Computed values

Experiment gives Cs2SnI2Cl2 (I4/mmm) a band gap of 2.62 eV. Calculations on Cs2SnI2Cl2 (space group Pbam) with HSEsol yield a calculated Eg of 3.12 eV.
Experiment gives MoSe2 (R3m) an optical gap of 1.54 eV (nanostructure, 1 layer, photoluminescence). With DFT-HSE06, we obtain for 3R-MoSe2 (space group R3m) a calculated Eg of 1.41 eV.
Experiment gives HfB2 (P6/mmm) a band gap of 0 eV (a metal, no gap). With PBE+SOC, we obtain for AlB2-type HfB2 (space group P6/mmm) a calculated Eg of 0.00 eV.
When V3O5 (P2/c) is measured, the optical gap is 0.62 eV (monoclinic, low-temperature, below the 430 K transition, optical data). With DFT-HSE06, we obtain for Magnéli phase trivanadium pentoxide (space group P2/c) a calculated Eg of 1.99 eV.
Calculations on SnWO5 (space group I4mm) (under 10 GPa) with DFT-PBEsol yield a calculated Eg of 2.06 eV.
With DFT-r2SCAN, we obtain for tin(II) chloride phosphate (space group Ama2) a calculated Eg of 2.98 eV.
Calculations on RbBSe3 (space group Cc) with DFT-PBE yield a calculated Eg of 1.46 eV.
With DFT-PBE, we obtain for antifluorite sodium telluride (uniaxially strained by -2% along [001]) a calculated Eg of 2.03 eV.
With DFT-HSE06, we obtain for K2WSe4 (space group Fd-3m) a calculated Eg of 3.07 eV.
Experiment gives GaP (F-43m) a band gap of 2.25 eV (p-type). With GW (G0W0@PBEsol), we obtain for zinc-blende gallium phosphide (space group F-43m) (biaxially strained by -1.5% in the (001) plane) a calculated Eg of 1.89 eV.
With HSE06+D3, we obtain for GaSeBr (space group Pmn2_1) a calculated Eg of 3.32 eV.
Calculations on Pt3CuAl8 (space group I4/mmm) with DFT (LDA) yield a calculated Eg of 0.00 eV.
With DFT-r2SCAN, we obtain for YRuGeSb (space group Immm) a calculated Eg of 0.00 eV.
With DFT-r2SCAN, we obtain for CePtGe (space group Pnma) a calculated Eg of 0.00 eV.
Calculations on In4Ga3As7 (space group R3m) (cell parameters taken from In4Ga3Sb7) with DFT-PBE yield a calculated Eg of 0.00 eV.
With DFT-PBE, we obtain for GdPd2In (space group Fm-3m) a calculated Eg of 0.00 eV.
Calculations on Cs2Ba(O2)2 (space group I-42d) with DFT-HSE06 yield a calculated Eg of 4.11 eV.
Calculations on LiBaSb (space group I41md) with HSEsol yield a calculated Eg of 1.42 eV.
In experiments on MgCl2 (R-3m), the band gap is 9.2 eV. Calculations on α-magnesium chloride with DFT-HSE06 yield a calculated Eg of 6.89 eV.
Calculations on lithium hafnate (space group C2/c) with DD-r2SCANH with spin-orbit coupling yield a calculated Eg of 7.31 eV.
With PBEsol0, we obtain for TiNiSn (space group F-43m) (on the lattice of HfNiSn) a calculated Eg of 1.23 eV.
Calculations on ZrTe3Cl6 (space group P2) with HSE06+D3 yield a calculated Eg of 2.05 eV.
With DFT-r2SCAN, we obtain for UBe14C8 (space group P-3m1) a calculated Eg of 0.00 eV.
Calculations on Na7Bi3O10 (space group P-1) with r2SCAN+D3 yield a calculated Eg of 1.34 eV.